Calculations on FeGd₂SbO₇ in Imma with HSE06 hybrid DFT yield a calculated band gap of 3.40 eV. As measured, FeGd2SbO7 (cubic pyrochlore, Fd-3m) has a band gap of 2.15 eV (powder, UV-visible absorption).
With r2SCAN meta-GGA, we obtain for the (0 1 0) surface of AlCr₃B₄ in Pmmm (terminated by Cr₂B₂ over CrAlB₂) a WF of 4.84 eV.
With r²SCAN-L, we obtain for a sheet of As2OS2 in P1 (2 layers) a surface electron affinity (EA) of 3.86 eV.
With r2SCAN meta-GGA, we obtain for PtCa₂SrBa in P4/mmm a ρλ figure of merit along the worst transport axis of 29.2 ×10⁻¹⁶ Ω m².
With r²SCAN with HSE06 band edges, we obtain for zirconium incorporated on the neodymium sublattice in GaNdBaO₄ in P2₁2₁2₁ (defect formation energy minimized over growth conditions) a midgap formation energy of 1.39 eV.
With r²SCAN+U, we obtain for CoAcKO₄ in P2₁/m an E_above_hull of 103 meV per atom, a theoretical density of 4.50 g/cc and a formation enthalpy with spin-orbit coupling of -2.099 eV per atom.
With r2SCAN meta-GGA, we obtain for scandium vanadate in Cmcm an electron band mass of 1.20 m₀.
Calculations on SnGa₄In₂ in Cmmm with r2SCAN meta-GGA yield an In 5s PDOS at E_F (states/eV/In atom) of 0.10, an In 5p PDOS at E_F (states/eV/In atom) of 0.30, a Ga 4s PDOS at E_F (states/eV/Ga atom) of 0.10, a Ga 4p PDOS at E_F (states/eV/Ga atom) of 0.30, a Sn 5s PDOS at E_F (states/eV/Sn atom) of 0.085 and a Sn 5p PDOS at E_F (states/eV/Sn atom) of 0.30.
Calculations on AgMgSr in Pnma with r2SCAN meta-GGA yield a distance between the nearest magnesium and silver atoms of 2.88 Å and a distance between the nearest strontium and silver atoms of 3.31 Å.
With r²SCAN+rVV10 with HSE06 band edges, we obtain for Br on S's site in Ga2TeS4 in I4/m (remark: further charges may be stable) a zero-phonon energy for hole capture at a centre of charge 0 of 1.54 eV, a Franck–Condon shift for hole capture at charge 0 of 0.88 eV, a mean phonon energy of the q → q + 1 hole-capture transition with q = 0 of 23 meV, a Huang–Rhys factor S (lower bound, hole capture, q = 0) of 38.1, a classical barrier for nonradiative hole capture in charge state 0 of 0.12 eV and an emission peak energy for radiative hole capture in charge state 0 of 0.66 eV.
With r2SCAN meta-GGA, we obtain for CoSrO₆Br in P312 (+0.5% [0001] uniaxial strain) a lowest optical-branch frequency at the BZ center (negative for an imaginary mode) of 124.5 cm^-1, an average ε_∞ of 5.090 and a directionally averaged long-wavelength refractive index of 2.256.
Calculations on Cu₂IrY₆ in Immm with r2SCAN meta-GGA yield an unscreened free-electron (Drude) plasma energy of 1.94 eV, a minimum Drude plasma frequency over polarization directions of 1.56 eV, an energy of the lowest-lying plasmon of 12.27 eV, a plasmonic quality factor −ε_1/ε_2 at 633 nm of 0.07, a solar absorptance of an opaque sample of 44 % and a visible light transmission (VLT) through a 10 nm film of 24 %.
Calculations on F on O's site in Ba5SrO6 in C2/m (site 8j at 0.24 0.34 0.74, in the growth that favours it most) with r²SCAN with HSE06 band edges (remark: further charges may be stable) yield an energy of formation for net charge +1 with the electron chemical potential at the VBM of -3.09 eV.
With r2SCAN meta-GGA, we obtain for the (001) surface of Ba2FeNi2N2 in Cmce (ending in half a plane of Fe over Ba) a surface formation energy of 0.86 J m-2.
With r2SCAN meta-GGA, we obtain for Y3RuSn2 in Pnma a density of states at the Fermi energy including spin-orbit interaction of 0.64 per eV per atom.
With HSE06 hybrid DFT, we obtain for the (0001) surface of Cu₉NiPt₂ in P3̄m1 (slab thickness = 6.3 Å) a calculated band gap of 0.00 eV.